crystal & space group & case & theory & remark & result & experimental value \\
\hline
CsK5P2 & P3m1 & - & HSEsol & doubtful & reciprocal of the direction-averaged inverse hole effective mass 1.855 m₀ & - \\
SrRuO$_{3}$ & Cmmm & - & r²SCAN & - & ρλ product along the least favorable axis 156 ×10⁻¹⁶ Ω m² & - \\
Sc$_{5}$Ru$_{4}$Hg & P4/mmm & - & r²SCAN & - & electronic DOS at the Fermi energy 0.58 per eV per atom & - \\
TiTaN$_{2}$ & P4/mmm & (001)-oriented surface, top layer TiN, then TaN & r²SCAN & - & E$_{vac}$ − E$_{F}$ 2.9 eV & - \\
V$_{2}$MoS$_{6}$ & C2/m & - & r²SCAN+rVV10 & - & zz component of the V electric-field-gradient tensor in its principal axis system -4.71 ×10²¹ V/m²; asymmetry parameter η of the V EFG tensor 0.17; magnitude of e²qQ/h at the V site 5.93 MHz; highest pure quadrupole resonance frequency of vanadium 1.27 MHz; zz component of the Mo electric-field-gradient tensor in its principal axis system -10.2 ×10²¹ V/m²; asymmetry parameter η of the Mo EFG tensor 0.34 & - \\
zinc-blende ZnTe & - & on the r2SCAN+rVV10 structure & CAM-B3LYP & - & theoretical direct band gap 4.68 eV & band gap = 2.26 eV (bulk) \\
CaNiCu$_{2}$ & R3m & - & r²SCAN & - & average Bader volume of Ca 14.9 Å3; average Bader volume of Ni 18.4 Å3; average Bader volume of Cu 18.2 Å3 & - \\
Al$_{2}$GaB$_{2}$P$_{5}$ & Cm & +4.5% uniaxial strain along [010] & GGA-PBEsol & - & cell volume per atom 17 A^3/atom & - \\
PtSnS & P2$_{1}$3 & - & r²SCAN & - & D$_{calc}$ 9.80 g/cm^3; energy relative to the most stable decomposition products -97 meV/atom; crystal binding energy relative to isolated atoms 4.59 eV atom⁻¹ & PtSnS (orthorhombic): density = 10.06 g/cm³ (X-ray density) \\
Mn$_{2}$Pd$_{3}$Pt$_{7}$ & Fmmm & - & r²SCAN & - & zz component of the Mn electric-field-gradient tensor in its principal axis system -0.93 ×10²¹ V/m²; asymmetry parameter η of the Mn EFG tensor 0.05; magnitude of e²qQ/h at the Mn site 7.44 MHz; highest pure quadrupole resonance frequency of manganese 2.23 MHz & - \\
Na3CeAc2Se6 & C2/m & - & r²SCAN+rVV10 & - & maximum spin moment within an atomic sphere 1.02 Bohr magnetons & - \\
keatite (SiO$_{2}$) & - & -1.5% uniaxial strain along [110] & GGA-PBEsol & - & cell volume per atom 14 A^3/atom & unstrained SiO2 (P43212): volume = 13.22 Å³/atom (293 K, diffraction) \\
Hf$_{5}$AlC$_{2}$ & P-6m2 & - & vdW-DF2 & - & formation energy -0.6 eV atom⁻¹ & - \\
MgMoO$_{4}$ & Cmcm & at 600 K & r²SCAN & - & lattice thermal conductivity along the a axis 4.7 W/mK; κ$_{L}$ along b 3.6 W/mK; lattice thermal conductivity along the c axis 3.4 W/mK & - \\
Zn$_{2}$(TeO$_{3}$)F$_{2}$ & Pnma & - & r²SCAN & - & cell volume per atom 12 A^3/atom & - \\
Ca$_{5}$N$_{2}$S$_{2}$ & C2/m & - & r²SCAN & - & hull distance 63 meV/atom; crystal binding energy relative to isolated atoms 4.44 eV atom⁻¹; D$_{calc}$ 2.61 g/cm^3 & - \\
ZnGa$_{9}$Al$_{2}$ & P4/mmm & - & r²SCAN & - & formation energy 0.2 eV atom⁻¹ & - \\
SrNi2Al9 & P6/mmm & - & r²SCAN & - & electron-phonon coupling strength 0.34; relative contribution of the three lowest phonon branches to λ 22 %; superconducting critical temperature T$_{c}$ 0.00 K; anisotropic T$_{c}$ 0.00 K; renormalized Sommerfeld coefficient γ$_{0}$(1 + λ$_{ep}$) 11 mJ/(K² mol of formula units); electronic density of states N(E$_{F}$) for both spin directions 0.29 per eV per atom & - \\
half-Heusler TiNiSb & - & - & PBEsol+DMFT at 600 K with a fixed double counting, paramagnetic & - & gap in the paramagnetic DMFT spectral function 0.0 eV; ratio of the DMFT effective mass to the band mass 1.30; DMFT electronic specific heat coefficient per formula unit 9.1 mJ/(mol K²); largest instantaneous local magnetic moment along one axis from DMFT 1.68 Bohr magnetons; DMFT long-time local moment along one axis in the paramagnetic state, maximum over sites 0.30 Bohr magnetons & - \\
Ta$_{2}$V$_{3}$CN$_{4}$ & P3m1 & - & MACE-MPA-0 (machine-learned potential) & without LO-TO splitting & ω$_{max}$(Γ) 490 1/cm & - \\
TiRe$_{3}$N$_{2}$ & P6$_{3}$/mmc & rich: N & r²SCAN & - & surface energy of the easiest face's energetically favored termination at the upper limit of the N chemical potential 1.53 J m-2; work function Φ for the most stable facet and termination at the N-rich limit 5.75 eV & - \\
CaYFeO4 & P4/nmm & - & HSE06 fit to orders, Monte Carlo & classical, and 524 K with the quantum factor & Néel point from a fit to magnetic orders with the HSE06 hybrid functional 375 K & - \\
CdSnGePAs & P1 & - & PET-MAD-S 1.6 (machine-learned potential) & - & cell volume per atom 24 A^3/atom & - \\
RbAgMnCl$_{4}$ & P2$_{1}$/m & - & r²SCAN+U+rVV10 shifted to the HSE06 gap & - & zero-frequency electronic refractive index 1.74; optical permittivity ε$_{opt}$ 3.04; optical constant n at 589 nm 1.77; Δn (long-wavelength limit) 0.040; birefringence Δn at 589 nm 0.042; Abbe number (ν$_{d}$) 38 & - \\
cubic ZnSe(100) grown on NaCl-type LiH(100) & - & - & r²SCAN+rVV10 & - & W$_{sep}$ 0.611 J m-2; minimum interfacial distance 1.73 Å; dipole potential step across the interface 1.42 eV & - \\
Fr3GaO3 & C2/m & - & r²SCAN+rVV10 & - & formation energy -1.7 eV atom⁻¹ & - \\
Cr3P & Pm-3n & - & r²SCAN & - & small-sphere absorption in water over the 400–700 nm range 7.7 μm²/μm³; small-sphere absorption in water over the 700–1350 nm range 3.8 μm²/μm³ & - \\
Ba$_{2}$ScWO$_{6}$ & R-3m & - & r²SCAN+U & - & formation energy -3.2 eV atom⁻¹ & - \\
OI-HfO$_{2}$ & - & oxygen vacancy, site 8c at 0.0 0.02 0.74 & r²SCAN with HSE06 band edges & further charges may be stable & FWHM at room temperature of the luminescence from hole capture by a centre of charge +1 0.69 eV & - \\
GdAgSn & P6$_{3}$mc & - & r²SCAN & - & percentage of the positive CTE contribution offset by negative-Grüneisen modes at room temperature (r2SCAN) 0.00 %; r2SCAN full-QHA average linear CTE at room temperature 14.3 ppm/K; Eα² at room temperature (Young's modulus E, mean linear CTE α from r2SCAN) 19.6 J/(m³ K²) & - \\
CaCd$_{2}$Sb$_{2}$ & P-3m1 & n-type conduction & r²SCAN + SOC & The undoped crystal's own electrons and holes change the coefficient by 10 μV/K or more up to 10¹⁸ per cm³ at 600 K and up to 10¹⁹ at 900 K, and the second set's often at heavier doping and lower temperature too. Those values hang on the gap, and on giving electrons and holes the same relaxation time. r2SCAN usually makes a gap too narrow. HSE06 gives these bands a gap of 0.56 eV & maximum PF/τ at room temperature 14 ×10¹⁰ W/(m K² s); maximum PF/τ at 600 K 40 ×10¹⁰ W/(m K² s); maximum PF/τ at 900 K 70 ×10¹⁰ W/(m K² s) & - \\
Tm$_{5}$Pd$_{2}$In$_{4}$ & Pbam & - & r²SCAN & - & zz component of the Pd electric-field-gradient tensor in its principal axis system 10.8 ×10²¹ V/m²; asymmetry parameter η of the Pd EFG tensor 0.42; magnitude of e²qQ/h at the Pd site 173 MHz; highest pure quadrupole resonance frequency of palladium 50.1 MHz & - \\